Computed values

Q: What does LDA give for a (11-20)-oriented GaInPSb surface (space group #160) (film thickness 8.5 Å)?
A: The theoretical bandgap is 0.91 eV.

Task: estimate the GW (G₀W₀@PBE) result for 2H-MoTe<sub>2</sub> ((0001)-plane biaxial strain: +1.5%).
Answer: theoretical bandgap 0.91 eV
In the lab, unstrained MoTe2 (2H (alpha), P63/mmc) shows a band gap of 0.96 eV (77 K, scanning tunneling spectroscopy).

Task: estimate the r²SCAN result for Hf2Zr3Si5 (space group Cmcm).
Answer: theoretical bandgap 0.00 eV

Task: estimate the GW (G₀W₀@PBE) result for WBeO<sub>4</sub> (space group #216).
Answer: theoretical bandgap 7.15 eV

Task: estimate the r²SCAN+rVV10 result for LiSiN (space group #63).
Answer: theoretical bandgap 0.00 eV

Task: estimate the r²SCAN result for Zr<sub>2</sub>HfB<sub>6</sub> (space group #191).
Answer: theoretical bandgap 0.00 eV

Q: What does HSE06 give for UBa<sub>2</sub>O<sub>2</sub>I<sub>2</sub>F<sub>4</sub> (space group #139)?
A: The theoretical bandgap is 3.07 eV.

Q: What does r²SCAN give for BeNa<sub>2</sub>SiO<sub>4</sub> (space group #20)?
A: The theoretical bandgap is 5.17 eV.